DFT results

the copper cadmium indium selenide CuCd2InSe4 (space group I-42m) was studied in r2SCAN+rVV10, where its volume equals 26.2 Å^3/atom.
Within r2SCAN+U+rVV10, TiIBr2 (space group Cmcm) is found to have a volume of 30.9 Å^3/atom.
Within WC, wurtzite zinc oxide is found to have a conduction-band effective mass of 0.13 m₀. Measurements on ZnO (P63mc) find an electron mass of 0.27 m_e (hexagonal, 300 K).
Within DFT-HSE06, SnO2 (tin dioxide) (space group C2/m) is found to have a calculated E_g^dir of 3.01 eV, a density ρ of 5.99 g/cm³ and an E_hull (compound itself excluded from the hull) of 151 meV/atom. Experimentally, SnO2 (cassiterite, P42/mnm) has a density of 6.8 g/cm³ (natural mineral, specific gravity). Experimentally, SnO2 (rutile, P42/mnm) has a band gap of 3.7 eV (0 K).
O3-NaRhO2 was studied in GW (G₀W₀@PBE), where its calculated smallest valence-to-conduction band gap at the same k-point equals 2.669 eV. When NaRhO2 (R-3m) is measured, the band gap is 1.8 eV (298 K, UV-vis diffuse reflectance).
SrVO3F (space group Pnma) (start: r²SCAN) was studied in G₀W₀@r2SCAN, where its smallest direct quasiparticle gap from G0W0 on top of r2SCAN equals 5.29 eV and its G₀W₀/r²SCAN gap difference E_g(direct) − E_g(fundamental) equals 0.02 eV.
MnWCl7 (space group P42/mmc) was studied in r2SCAN+rVV10, where its maximal altermagnetic spin-splitting energy equals 0.27 eV, its avg. altermagnetic splitting ΔE_avg equals 0.061 eV and its energy of the lowest non-altermagnetic order relative to the lowest altermagnetic order equals 3.4 meV per magnetic atom.
Within DFT-r2SCAN, the sodium indium sulfide NaInS2 (space group Pmc21) is found to have a volume of 26.9 Å^3/atom. As measured, NaInS2 (R-3m) has a volume of 20.76 Å³/atom (diffraction).